Simulation summary

hexagonal LaNi2Ag3 in P6/mmm by r2SCAN -> calculated Eg 0.00 eV
2H β-CuCNS, -1.5% uniaxial strain along [11-20] by mBEEF -> calculated Eg 2.53 eV [experiment: unstrained CuCNS (P63mc): band gap 3.6 eV]
trigonal ordered AlAs0.5Sb0.5 in P3m1, +0.5% biaxial strain in the (0001) plane by PBE0 -> calculated Eg 1.52 eV
C6H8N2O6 in C2/c by HSE06 -> calculated Eg 4.60 eV
orthorhombic GeSiCSn in Pmm2 by HSE12s -> calculated Eg 0.00 eV
monoclinic Na5HfP3 in P21/c by HSE06 -> calculated Eg 1.77 eV
tetragonal YbMnIrGe2 in I-4m2 by r2SCAN -> calculated Eg 0.00 eV
orthorhombic InAlSeS2 in Cmc21 by HSE06+D3 -> calculated Eg 2.65 eV
Ca2VO3 in Immm by HSE06 -> calculated Eg 3.60 eV
zinc-blende CdSe in F-43m, +3% uniaxial strain along [111] by LDA -> calculated Eg 0.19 eV [experiment: unstrained CdSe (zincblende, F-43m): band gap 1.7 eV (300 K)]
rhombohedral SiP in R3m, nanosheet, 1 layer by HSE06+D3 -> calculated Eg 2.17 eV [experiment: bulk SiP (Cmc21): band gap 1.71 eV]
ScIn3Se6 in R3, on the lattice of ScIn3S6 by PBEsol -> calculated Eg 0.93 eV
triclinic CsTl3Zn2B4O10 in P-1 by HSE06 -> calculated Eg 3.99 eV
Sc4RuAu2Ga in R-3m by r2SCAN+rVV10 -> calculated Eg 0.00 eV
orthorhombic AuBSe2 in Pna21 by HSE06 -> calculated Eg 2.43 eV
VMnP in Pnma by r2SCAN -> calculated Eg 0.00 eV